Benchmark for hcp Zn

C66
- calculated, PBEsol: 70.7 GPa
- calculated, LAK: 70.7 GPa
- calculated, HSE06: 76.3 GPa
- calculated, PBE: 61.6 GPa
- calculated, LDA: 73.1 GPa
- calculated, r²SCAN: 75.4 GPa
- calculated, revPBE+D3: 75.4 GPa
- calculated, vdW-DF-cx: 72.6 GPa
- calculated, optB86b-vdW: 68.2 GPa
- calculated, revPBE: 51 GPa
- calculated, rev-vdW-DF2: 68.5 GPa
- calculated, AM05: 77.5 GPa
- calculated, MS2: 79.6 GPa
- calculated, BEEF-vdW: 60 GPa
- expt.: 63 GPa (single crystal)
- expt.: 67 GPa (hcp, single crystal)

Cohesive energy
- calculated, r²SCAN: 1.47 eV/atom
- calculated, r2SCAN+rVV10: 1.68 eV/atom
- expt.: 1.35 eV per atom (hcp, 0 K)
- expt.: 131 kJ/mol, or 1.36 eV per atom (heat of atomization)
- expt.: 31.25 kcal/mol, or 1.355 eV per atom (heat of atomisation at 298 K)

C11
- calculated, MACE-MPA-0 (machine-learned potential): 130 GPa
- calculated, revTPSS: 185 GPa
- calculated, HSE06+D3: 228 GPa
- calculated, AM05: 209 GPa
- calculated, LDA: 211 GPa
- calculated, PET-OMAD-S (machine-learned potential): 155.1 GPa
- calculated, HSEsol: 213 GPa
- calculated, PBE: 168 GPa
- calculated, PBEsol: 195 GPa
- calculated, HSE06: 190 GPa
- calculated, PBE+D3: 190 GPa
- calculated, OFR2: 216 GPa
- calculated, r²SCAN: 201 GPa
- calculated, BEEF-vdW: 158 GPa
- expt.: 165 GPa (hexagonal, single crystal, 298 K)
- expt.: 163.68 GPa (hcp, single crystal, 295 K, adiabatic)
- expt.: 161 GPa (hcp, single crystal, 298 K)
- expt.: 159 GPa (hexagonal, single crystal, 298 K)

Density
- calculated, r²SCAN: 7.57 g/cm³
- calculated, PBE: 7.135 g/cm³
- calculated, r2SCAN+rVV10: 7.71 g/cm³
- calculated, PBEsol: 7.676 g/cm³
- calculated, PBE+D3(BJ): 7.618 g/cm³
- calculated, vdW-DF-cx: 7.59 g/cm³
- expt.: 7.14 g/cm³ (hexagonal close-packed)

Shear modulus
- calculated, revTPSS: 41.7 GPa
- calculated, HSE06: 46.6 GPa
- calculated, PBE+D3: 45.6 GPa
- calculated, rev-vdW-DF2: 37.6 GPa
- calculated, rVV10: 31.8 GPa
- calculated, revPBE: 32.9 GPa
- calculated, PBEsol: 45.5 GPa
- calculated, vdW-DF-cx: 44.4 GPa
- calculated, r²SCAN: 44.4 GPa
- calculated, r2SCAN+D3: 49.4 GPa
- calculated, PET-OMAD-S (machine-learned potential): 27.57 GPa
- calculated, PBE: 37.9 GPa
- calculated, RPBE: 33.8 GPa
- calculated, LDA: 46.9 GPa
- expt.: 40 GPa (hcp)

Young's modulus
- calculated, r²SCAN: 112 GPa
- calculated, HSE06: 113 GPa
- calculated, optB86b-vdW: 102 GPa
- calculated, vdW-DF3-opt2: 94.7 GPa
- calculated, LDA: 121 GPa
- calculated, r2SCAN+rVV10: 123 GPa
- calculated, PBE: 95.4 GPa
- calculated, revTPSS: 109 GPa
- calculated, PBEsol: 116 GPa
- calculated, OFR2: 108 GPa
- calculated, CHGNet 0.3.0 (machine-learned potential): 35.54 GPa
- calculated, LAK: 111 GPa
- calculated, RPBE: 84.1 GPa
- calculated, HSEsol: 125 GPa
- expt.: 105 GPa (298 K)
- expt.: 100 GPa (hcp)
- expt.: 94 GPa (hexagonal, 298 K)
- expt.: 104.5 GPa (hcp)

Plasma energy
- calculated, LDA: 8.273 eV
- calculated, RPBE: 9.027 eV
- calculated, PW91: 9.01 eV
- calculated, r²SCAN: 9.243 eV
- calculated, PBEsol: 9.214 eV
- calculated, PBE: 9.052 eV
- calculated, LDA (VWN): 9.216 eV
- calculated, WC: 9.231 eV
- calculated, N12: 8.791 eV
- calculated, revPBE+D3(BJ): 9.243 eV
- calculated, PBE+D3: 9.262 eV
- calculated, PBEsol+D3(BJ): 9.346 eV
- calculated, optB88-vdW: 9.51 eV
- calculated, vdW-DF2: 9.042 eV
- expt.: 10 eV

Resistivity at 300 K
- calculated, r²SCAN: 6.089 μΩ cm
- calculated, PBEsol: 5.389 μΩ cm
- expt.: 6.1 μΩ cm (hcp, 293 K)
- expt.: 5.9 μΩ cm (polycrystal, 293 K, handbook value)
- expt.: 5.99 μΩ cm (hexagonal, 300 K)

Lattice constant a
- calculated, PBE: 2.638 Å
- calculated, PBEsol: 2.609 Å
- calculated, r²SCAN: 2.602 Å
- calculated, MS2: 2.582 Å
- calculated, revTPSS: 2.638 Å
- calculated, r2SCAN+rVV10: 2.616 Å
- calculated, LDA: 2.585 Å
- calculated, SCAN: 2.575 Å
- calculated, PBE0: 2.638 Å
- calculated, HSE06: 2.642 Å
- calculated, r2SCAN+D3: 2.61 Å
- calculated, PBE+D3: 2.625 Å
- calculated, revPBE+D3: 2.612 Å
- calculated, PBE+D3(BJ): 2.629 Å
- expt.: 2.67 Å (hcp, 298 K)
- expt.: 2.665 Å (hexagonal)

C44
- calculated, r2SCAN+D3: 52.4 GPa
- calculated, vdW-DF-cx: 36.7 GPa
- calculated, PBEsol: 44.5 GPa
- calculated, HSEsol: 42.2 GPa
- calculated, SCAN: 39.2 GPa
- calculated, optB86b-vdW: 32 GPa
- calculated, HSE06+D3: 46.9 GPa
- calculated, revPBE+D3: 50.6 GPa
- calculated, r²SCAN: 37.5 GPa
- calculated, PBE: 33.6 GPa
- calculated, PET-OMAD-S (machine-learned potential): 23.06 GPa
- calculated, CHGNet 0.3.0 (machine-learned potential): 12.91 GPa
- calculated, OFR2: 36.2 GPa
- calculated, HSE06: 39.2 GPa
- expt.: 39 GPa (hexagonal, single crystal)